- gamma′-Co3Nb: PET-OMat-S (machine-learned potential) cell volume per atom 12 Å³ per atom
- CNbSnTa in No. 164: r²SCAN cell volume per atom 16 Å³ per atom
- Si4TaTi in No. 22: GGA-PBEsol cell volume per atom 14 Å³ per atom
- CsK2Mg3H9 in R-3m: r²SCAN cell volume per atom 15 Å³ per atom
- PS2Sc3 in No. 15: r²SCAN cell volume per atom 18 Å³ per atom
- Ga2HfSc in No. 123: r²SCAN cell volume per atom 18 Å³ per atom
- CoP in Pnma: PET-OMAD-S (machine-learned potential) cell volume per atom 11 Å³ per atom; vs experiment: volume = 11.66 Å³/atom (diffraction)
- Li4O16Sb2Ti3V3 in No. 1: r²SCAN+U cell volume per atom 11 Å³ per atom